{"compound": "I4/mcm Ta2Ni(110) on R3m MoS2(0001)", "method": "r²SCAN+rVV10", "shortest distance across [Å]": 2.40, "interface dipole [eV]": -0.88}
{"compound": "WB2", "space_group": "R-3m", "system": "spin polarization neglected", "lab value": "WB2 (phase not stated): density = 13 g/cm³", "method": "DFT (r2SCAN)", "density [g/cm³]": 12.26, "cohesive energy [eV/atom]": 7.11, "states at Fermi level [per eV per atom]": 0.309}
{"compound": "trigonal Cs2PtC2(11-20) deposited on β-TeO3(01-12)", "method": "r²SCAN+rVV10", "work of separation [J/m²]": 1.53, "shortest distance across [Å]": 1.95, "interface dipole [eV]": -5.13}
{"compound": "(010)-oriented SrAgAsO4 surface", "space_group": "Cmcm", "system": "half a plane of O termination above Ag, from the bulk band edges", "method": "DFT (r2SCAN)", "surface ionization energy [eV]": 6.69}
{"compound": "ScTi2InN", "space_group": "P4/mmm", "method": "PBEsol+DMFT", "computed band gap [eV]": 0.00}
{"compound": "Au3NbS3Te", "space_group": "R3m", "method": "WC", "computed band gap [eV]": 0.54}
{"compound": "crystalline MoTaC2 on an a-HfO2 substrate", "method": "DFT (r2SCAN)", "remark": "a learned potential made the glass; this method failed its lab check", "effective work function [eV]": 4.101}
{"compound": "ScRhGa5", "space_group": "P4/mmm", "method": "DFT-LDA", "density of states within about 0.2 eV of the Fermi level [states/eV per atom]": 0.313}
{"compound": "RhSbS", "space_group": "Pmn2_1", "system": "lattice fixed to that of RhAsS", "method": "DFT (PBEsol)", "remark": "doubtful: the gap is so narrow that the bands may be crossed or inverted", "computed band gap [eV]": 0.04}
{"compound": "(010)-oriented Cu2CdSnSe2S2 surface", "space_group": "Fmm2", "system": "S termination above 2 Cu, from the bulk band edges", "method": "DFT (r2SCAN)", "surface ionization energy [eV]": 5.65}
{"compound": "TaB", "space_group": "Fm-3m", "lab value": "TaB (Cmcm): volume = 11.21 Å³/atom (diffraction)", "method": "DFT (r2SCAN)", "volume [Å³ per atom]": 12.0}
{"compound": "(100)-oriented Fe2Se3S surface", "space_group": "Pm", "system": "Se termination above Fe, from the bulk band edges", "method": "hybrid DFT (HSE06)", "surface electron affinity [eV]": 4.66}